HSE06 predicts that MgV4O10·4H2O [No. 2] has a max. abs. magnetic moment per V atom (within atomic spheres) of 0.69 μB. HSE06 predicts that BaCoPuO5 [No. 15] has a max. abs. magnetic moment per Co atom (within atomic spheres) of 2.46 μB, a max. abs. magnetic moment per Pu atom (within atomic spheres) of 2.25 μB and a max. abs. magnetic moment per O atom (within atomic spheres) of 0.11 μB. HSE06 gives CsVOF3 [No. 55] a max. abs. magnetic moment per V atom (within atomic spheres) of 0.73 μB and a max. abs. magnetic moment per O atom (within atomic spheres) of 0.11 μB. HSE06 gives KHfH2Cl8 [No. 2] a max. abs. magnetic moment per Cl atom (within atomic spheres) of 0.39 μB. HSE06 predicts that RbZnTiCl6 [No. 5] has a max. abs. magnetic moment per Ti atom (within atomic spheres) of 0.83 μB. HSE06 gives Sr2RuTaO6 [No. 225] a max. abs. magnetic moment per Ru atom (within atomic spheres) of 0.63 μB. HSE06 gives BaSrAuO3 [No. 12] a max. abs. magnetic moment per Au atom (within atomic spheres) of 0.21 μB. HSE06 gives RuNb3S6 [No. 182] a max. abs. magnetic moment per Ru atom (within atomic spheres) of 0.35 μB. HSE06 predicts that CaCuMg6O8 [P4/mmm] has a max. abs. magnetic moment per Cu atom (within atomic spheres) of 0.76 μB. HSE06 gives Ba2TaS4 [No. 139] a max. abs. magnetic moment per Ta atom (within atomic spheres) of 0.28 μB. HSE06 gives LiNiFeF6 [No. 102] a max. abs. magnetic moment per Fe atom (within atomic spheres) of 4.13 μB and a max. abs. magnetic moment per Ni atom (within atomic spheres) of 1.75 μB. HSE06 gives Ra2YWO6 [No. 166] a max. abs. magnetic moment per W atom (within atomic spheres) of 0.42 μB. HSE06 predicts that V3O2(BO3) [No. 18] has a max. abs. magnetic moment per V atom (within atomic spheres) of 2.15 μB. HSE06 predicts that NaFeZr2F11 [C2/m] has a max. abs. magnetic moment per Fe atom (within atomic spheres) of 3.48 μB. HSE06 gives Mn2V2O7 [No. 14] a max. abs. magnetic moment per Mn atom (within atomic spheres) of 4.17 μB. When Mn2V2O7 (alpha, triclinic, P-1) is measured, the ordered moment is 5.19 μB (single crystal, for Mn, 4 K, single-crystal neutron diffraction refinement). HSE06 gives CaNi3(P2O7)2 [P21/c] a max. abs. magnetic moment per Ni atom (within atomic spheres) of 1.75 μB. Experiment gives it an ordered moment of 1.98 μB (monoclinic trimer chain, for Ni, 1.5 K, powder neutron diffraction). HSE06 gives RaMn(SO4)2 [No. 12] a max. abs. magnetic moment per Mn atom (within atomic spheres) of 4.26 μB. HSE06 gives Ba2Ni3F10 [C2/m] a max. abs. magnetic moment per Ni atom (within atomic spheres) of 1.75 μB. HSE06 gives MnFe5(PO4)6 [P1] a max. abs. magnetic moment per Fe atom (within atomic spheres) of 4.14 μB and a max. abs. magnetic moment per Mn atom (within atomic spheres) of 3.27 μB. HSE06 predicts that KHgCoCl6 [No. 5] has a max. abs. magnetic moment per Co atom (within atomic spheres) of 2.92 μB and a max. abs. magnetic moment per Cl atom (within atomic spheres) of 0.18 μB. HSE06 gives CuN4H12I4 [C2/m] a max. abs. magnetic moment per Cu atom (within atomic spheres) of 0.71 μB. HSE06 predicts that BaFeMo2O8 [No. 12] has a max. abs. magnetic moment per Fe atom (within atomic spheres) of 3.48 μB. HSE06 gives MnGa2O4 [No. 74] a max. abs. magnetic moment per Mn atom (within atomic spheres) of 4.18 μB. When MnGa2O4 (cubic, Fd-3m) is measured, the ordered moment is 3.6 μB (for Mn, 4.2 K). HSE06 predicts that BaAg2SbSe4 [I222] has a max. abs. magnetic moment per Se atom (within atomic spheres) of 0.13 μB. HSE06 gives K2MoBr6 [I4/m] a max. abs. magnetic moment per Mo atom (within atomic spheres) of 1.53 μB. HSE06 gives La2MgMoO6 [No. 14] a max. abs. magnetic moment per Mo atom (within atomic spheres) of 1.04 μB. HSE06 predicts that Rb2TlCu2F7 [No. 139] has a max. abs. magnetic moment per Cu atom (within atomic spheres) of 0.84 μB. HSE06 gives Ca2FeTaO6 [No. 11] a max. abs. magnetic moment per Fe atom (within atomic spheres) of 4.02 μB. HSE06 predicts that NaHgCrCl6 [P-31c] has a max. abs. magnetic moment per Cr atom (within atomic spheres) of 2.77 μB. HSE06 gives LiFeMo2O8 [No. 2] a max. abs. magnetic moment per Fe atom (within atomic spheres) of 4.03 μB. In the lab, LiFeMo2O8 (P-1) shows an ordered moment of 4.23 μB (for Fe, 1.5 K, neutron powder diffraction). HSE06 gives BiMn7O12 [Cm] a max. abs. magnetic moment per Mn atom (within atomic spheres) of 3.41 μB. HSE06 gives BaCuO2 [No. 63] a max. abs. magnetic moment per Cu atom (within atomic spheres) of 0.65 μB.